| Compound | Symmetry | System | Method | Remark | Result | observed |
|---|---|---|---|---|---|---|
| AgBr | R-3m | - | vdW-DF-cx | - | volume 26.5 Å³ per atom | AgBr (Fm-3m): volume 24.07 Å³/atom (diffraction) |
| Mg₂PCl(11-20) surface | P3m1 | 4.0 Å slab | HSE06@PBE | - | surface electron affinity 3.04 eV | - |
| Bi₂Si₆O₁₅ | P6₃/m | - | r2SCAN | - | theoretical least direct gap 5.36 eV | - |
| ZnTa₂N₃ | Cm | - | r2SCAN | - | density 12.46 g/cm³; energy above competing phases 143 meV/atom; cohesive energy 6.22 eV/atom; states at Fermi level 0.01 per eV per atom | - |
| La₂CSe | R-3m | - | r2SCAN | - | net moment 0.00 μB per atom | - |
| Sb₂Se₂Te | R3m | - | LDA | doubtful: it includes the strain energy of another functional's geometry | energy of formation -0.21 eV per atom | - |
| Pt2Ag3Au4 | C2/m | - | r²SCAN+rVV10 | - | net moment 0.00 μB per atom | - |
| SiS₂ | P4₁2₁2 | - | HSE06+D3 | - | energy of formation -0.67 eV per atom | SiS2 (Ibam): formation enthalpy -250.6 kJ/mol (298 K) |
| ordered GaTe₀.₂₅Se₀.₅S₀.₂₅ | P3m1 | - | PBE+D3(BJ) | - | hole mass (harmonic mean over directions) 0.271 m_e; shear modulus (Hill average) 18.76 GPa; Young's modulus (Hill average) 46.68 GPa; elastic constant C11 88.62 GPa; elastic constant C12 22.21 GPa | - |
| periclase (MgO) | - | - | PBEsol | - | bulk modulus 161 GPa | bulk modulus 160.3 GPa (isothermal) |
| NaMgAlO₃ | C2/m | - | r2SCAN | - | energy of formation -2.81 eV per atom | - |
| NaZn(CO3)(OH) | Pc | - | PET-MAD corrected by r²SCAN, by classical dynamics | an upper limit | log10 of Na's tracer diffusion coefficient (or its upper limit) at 600 K with 2% of its sites empty, in dynamics under a potential corrected by DFT -7.31 cm²/s; log ionic conductivity of Na (or its upper limit) at 600 K with 2% of its sites empty -2.77 log₁₀ of S/cm | - |
| GdRhAl | Pnma | - | r2SCAN | the magnetic order is undecided | largest atomic moment 7.08 μB; magnetisation 0.00 T; size of the spin polarisation at Fermi level 0.0 %; lead of parallel spins over the best other order -3 meV per magnetic atom | - |
| LiNiCrO₄ | Imma | - | r2SCAN | - | theoretical band gap 0.00 eV | - |
| Cs₆PtO₂ | P-31m | - | HSE06 | - | theoretical band gap 1.89 eV | - |
| FeCoP₂ | Pmc2₁ | - | r2SCAN | - | density 6.57 g/cm³; energy above competing phases 1 meV/atom; cohesive energy 4.52 eV/atom; states at Fermi level 0.26 per eV per atom | - |
| Sr₃BiN(100) surface | Pm-3m | - | r²SCAN+rVV10 | may be polar | surface energy 0.92 J/m² | - |
| Co₃Fe₆Ga₃O₁₆ | Pm | transition: Curie | r²SCAN+U fit to orders, Monte Carlo | - | Curie temperature by the fit to orders 126 K | - |
| TlF3 | I4/mcm | - | r2SCAN | - | net moment 0.00 μB per atom | - |
| SrAl₂Si₂O₈ | C2/c | - | r²SCAN+rVV10 | - | lowest optical vibration at Γ 31 cm⁻¹; highest vibration at Γ, with the longitudinal shift 1144 cm⁻¹ | - |
| β-SrCN2 | R-3m | +1.6% biaxial strain in the (0001) plane | PBEsol | - | lowest optical phonon at the zone centre (negative if imaginary) 194.1 cm⁻¹ | - |
| Mn2Pt3O8 | R-3m | - | r²SCAN+U | - | density 8.60 g/cm³; energy above competing phases 180 meV/atom | - |
| Hf4In3C2Cl2 | P-3m1 | - | r²SCAN+rVV10 | - | energy of formation -1.08 eV per atom | - |
| Lu2MgTiO6 | P21/c | - | HSE06 | - | theoretical band gap 3.56 eV | - |
| TiRu₂ | Cmmm | - | PBEsol | - | energy of formation -0.26 eV per atom | - |
| MgBe2V2O8 | P-3 | - | HSE06 | - | theoretical band gap 5.01 eV | - |
| YRhP | Pnma | - | r2SCAN | - | net moment 0.00 μB per atom | - |
| BN | Fmm2 | - | GW (G0W0 from PBE) | - | theoretical band gap 5.03 eV | BN (hexagonal, P63/mmc): band gap 5.9 eV (direct) |
| RbSmSe₂ | R-3m | - | HSE06 | 4f levels left out | theoretical least direct gap 3.32 eV | - |
| Ba₂PtHfO₆ | Fm-3m | - | HSEsol | - | energy of formation -2.63 eV per atom | - |
| B1 SrS | - | pressurized to 8 GPa | PBEsol | - | mean lattice thermal conductivity at 300 K 30.52 W/(m K); mean lattice thermal conductivity at 300 K with a single isotope of each element 31.09 W/(m K) | - |
| La₂S₃ | Pnma | - | an optimally tuned hybrid with spin-orbit coupling | - | theoretical band gap 2.08 eV | La2S3 (phase not stated): band gap 2.77 eV |